{"formula": "trigonal SrCa2As2", "sg": "#164", "case": "(0001)-plane biaxial strain: +1.2%", "xc": "PET-OMat-S (machine-learned potential)", "energy relative to the unstrained cell [meV/atom]": 1.841, "mean in-plane stress, positive in tension [GPa]": 0.778}
{"formula": "monoclinic Nb3Ag5", "sg": "#12", "xc": "r2SCAN", "formation energy [eV/atom]": 0.02}
{"formula": "tetragonal AlBN2", "sg": "#115", "case": "at 5 GPa", "xc": "WC", "theoretical smallest direct gap [eV]": 2.985}
{"formula": "monoclinic Ag2In2TeS3", "sg": "#5", "case": "at T = 300 K", "xc": "r²SCAN+rVV10", "median free path (heat carriers) [nm]": 5.2, "median speed (heat carriers) [km/s]": 1.4, "median lifetime (heat carriers) [ps]": 4.8}
{"formula": "YCuAl5", "sg": "P4/mmm", "xc": "MACE-MPA-0 (machine-learned potential)", "formation energy [eV/atom]": -0.29}
{"formula": "trigonal Ca2CuAu6", "sg": "#164", "xc": "r2SCAN", "field gradient Vzz (Ca) [×10²¹ V/m²]": 0.58, "field gradient's asymmetry (Ca)": 0.00, "quadrupole coupling size (Ca) [MHz]": 0.574, "highest NQR line (Ca) [MHz]": 0.123, "field gradient Vzz (Cu) [×10²¹ V/m²]": -3.08, "field gradient's asymmetry (Cu)": 0.00}
{"formula": "tetragonal ordered In0.5Al0.5P", "sg": "#115", "case": "uniaxially strained by +1% along [001]", "measured": "In0.5Al0.5P (zincblende random alloy, F-43m): smallest direct gap = 2.6 eV (film, low-temperature optical absorption)", "xc": "HSE06@PBE", "theoretical band gap [eV]": 2.22}
{"formula": "orthorhombic PbNb6S16", "sg": "#38", "case": "at 4 GPa", "xc": "r2SCAN", "volume [Å³/atom]": 21.5}
{"formula": "monoclinic NaLiTi2H2F12", "sg": "#15", "xc": "HSE06", "theoretical band gap [eV]": 6.87}
{"formula": "InScO3", "sg": "#206", "case": "disordered solid solution", "xc": "r2SCAN", "mean nearest neighbour distances (In–O) [Å]": 2.18, "mean nearest neighbour distances (Sc–O) [Å]": 2.13}
{"formula": "tetragonal BaLaZr3Os2SnS", "sg": "#129", "case": "(001)-oriented surface", "xc": "r2SCAN", "work function [eV]": 1.36}
{"formula": "monoclinic Na2NpPuN4", "sg": "#10", "case": "at T = 300 K", "xc": "r2SCAN", "frequency below which heat is carried in 100 nm grains (50%) [cm-1]": 82, "frequency below which heat is carried in 100 nm grains (90%) [cm-1]": 222}
{"formula": "A-type yttrium oxide", "sg": "#164", "case": "yttrium monovacancy (VY), under the most favorable growth conditions for the defect", "xc": "r²SCAN with HSE06 band edges", "remark": "further charges may be stable", "formation energy with Fermi level at valence band top (charge +2) [eV]": 2.90, "formation energy with Fermi level at valence band top (charge +1) [eV]": 3.52, "formation energy with Fermi level at valence band top (charge 0) [eV]": 5.01, "formation energy with Fermi level at valence band top (charge -1) [eV]": 6.25, "formation energy with Fermi level at valence band top (charge -3) [eV]": 9.12}
{"formula": "tetragonal Y8Si5As", "sg": "#82", "xc": "r2SCAN", "absorption of a small sphere in water (400 to 700 nm) [μm²/μm³]": 17, "absorption of a small sphere in water (700 to 1350 nm) [μm²/μm³]": 5.2}
{"formula": "orthorhombic Ba4PtSi3", "sg": "#25", "xc": "r2SCAN", "electrons per atom (filled shells, Ba 5p)": 6.0, "band centre from the Fermi level (filled shells, Ba 5p) [eV]": -14.19, "electrons per atom (filled shells, Pt 5d)": 9.3, "band centre from the Fermi level (filled shells, Pt 5d) [eV]": -3.39, "electrons per atom (filled shells, Si 3p)": 3.6, "band centre from the Fermi level (filled shells, Si 3p) [eV]": -2.30}
{"formula": "orthorhombic TiV2Cr", "sg": "#71", "case": "(114)-oriented surface", "xc": "r2SCAN", "surface energy [J/m2]": 2.40}
{"formula": "MnV3O8", "sg": "C2", "xc": "r²SCAN+U", "field gradient Vzz (Mn) [×10²¹ V/m²]": -0.78, "field gradient's asymmetry (Mn)": 0.12, "quadrupole coupling size (Mn) [MHz]": 6.24, "highest NQR line (Mn) [MHz]": 1.87}
{"formula": "BaLaAgSe2S", "sg": "Cmcm", "case": "La vacancy", "xc": "HSE06", "remark": "further charges may be stable", "transition level above valence band (+3/+1) [eV]": 0.29, "transition level below conduction band (+3/+1) [eV]": 2.02, "transition level above valence band (+1/-1) [eV]": 0.41, "transition level below conduction band (+1/-1) [eV]": 1.90, "transition level above valence band (-1/-3) [eV]": 1.29, "transition level below conduction band (-1/-3) [eV]": 1.02}
{"formula": "triclinic Ni2CoTi3(PO4)6", "sg": "#1", "xc": "HSE06", "sizes of the largest moments within atomic spheres (Co) [μB]": 2.61, "sizes of the largest moments within atomic spheres (Ni) [μB]": 1.77}
{"formula": "tetragonal ordered Mg0.5Zn0.5O", "sg": "#115", "case": "(001)-plane biaxial strain: -2%", "xc": "r2SCAN", "strain normal to the (001) plane [%]": 2.803}
{"formula": "Zr4Ir3Pd", "sg": "Pm", "xc": "r2SCAN", "remark": "metallic, and in good metals electrons carry most of the heat", "bulk over shear modulus": 3.84, "longitudinal sound speed [km/s]": 4.39, "transverse sound speed [km/s]": 1.93, "mean sound speed [km/s]": 2.18, "Debye temperature [K]": 245, "minimum lattice thermal conductivity [W/(m K)]": 0.66}
{"formula": "orthorhombic TmFe5P3", "sg": "#62", "xc": "r2SCAN", "electrons per atom (filled shells, Tm 5d)": 2.5, "electrons per atom (filled shells, Fe 3d)": 6.8, "band centre from the Fermi level (filled shells, Fe 3d) [eV]": -3.03, "electrons per atom (filled shells, P 3p)": 3.9, "band centre from the Fermi level (filled shells, P 3p) [eV]": -5.22}
{"formula": "hexagonal SnTa2MoS6", "sg": "#182", "xc": "PBEsol", "static dielectric constant": 25.3}
{"formula": "rhombohedral nickel orthotellurate", "sg": "#146", "measured": "a = 5.103, c = 13.755 Å (diffraction)", "xc": "r²SCAN0", "lattice constant a [Å]": 5.077, "lattice constant c [Å]": 13.715}
{"formula": "Ba2Zn2(PO4)2(TeO3)", "sg": "P21/c", "xc": "r²SCAN shifted to the HSE06 gap", "refractive index at long wavelengths": 1.75, "electronic permittivity": 3.07, "refractive index at 589 nm": 1.77, "birefringence at long wavelengths": 0.036, "birefringence at 589 nm": 0.039, "Abbe number": 46}
{"formula": "orthorhombic MgSn2HgSe4", "sg": "#74", "case": "Imma ordering, 62% unlike pairs", "xc": "r2SCAN", "density [g/cm³]": 6.521, "mean distance to the nearest neighbour [Å]": 2.903, "lattice constant a [Å]": 8.242, "lattice constant b [Å]": 11.74, "lattice constant c [Å]": 8.195}
{"formula": "a-In2O3-ZnO-SnO2 (30.9 mol% ZnO and 22.1 mol% SnO2, balance In2O3)", "xc": "r²SCAN with HSE06's shift", "remark": "a learned potential made the glass", "refractive index at 633 nm": 2.129}
{"formula": "ZnTiN2", "sg": "Pna21", "case": "electrons", "xc": "HSE06+SOC", "highest power factor over relaxation time (300 K) [×10¹⁰ W/(m K² s)]": 7.0, "highest power factor over relaxation time (600 K) [×10¹⁰ W/(m K² s)]": 18, "highest power factor over relaxation time (900 K) [×10¹⁰ W/(m K² s)]": 33}
{"formula": "orthorhombic C6H4Ag2N8", "sg": "#33", "case": "oxygen dopant on a nitrogen site (ON), site 4a: 0.15 0.28 0.47", "xc": "r²SCAN+rVV10 with HSE06 band edges", "zero phonon line (hole capture at charge -1) [eV]": 1.84, "relaxation energy (hole capture at charge -1) [eV]": 0.53, "mean phonon energy (hole capture at charge -1) [meV]": 42, "emission peak if radiative (hole capture at charge -1) [eV]": 1.31, "emission width at 300 K (hole capture at charge -1) [eV]": 0.43}
{"formula": "monoclinic LaY7O12", "sg": "#15", "case": "oxygen monovacancy (VO), 8f site at (0.13, 0.36, 0.03)", "xc": "r²SCAN with HSE06 band edges", "transition level above valence band (+2/+1) [eV]": 3.03, "transition level below conduction band (+2/+1) [eV]": 2.54, "transition level above valence band (+1/0) [eV]": 4.13, "transition level below conduction band (+1/0) [eV]": 1.44, "transition level above valence band (0/-1) [eV]": 5.10, "transition level below conduction band (0/-1) [eV]": 0.47}
{"formula": "tetragonal ScZnIn2", "sg": "#123", "xc": "PBEsol", "lowest optical phonon at the zone centre (negative if imaginary) [cm⁻¹]": 88.42}
{"formula": "tetragonal Ca3Cu2O4Cl2", "sg": "#139", "xc": "r2SCAN", "bulk over shear modulus": 1.49, "longitudinal sound speed [km/s]": 5.75, "transverse sound speed [km/s]": 3.42, "mean sound speed [km/s]": 3.78, "Debye temperature [K]": 463, "minimum lattice thermal conductivity [W/(m K)]": 1.2}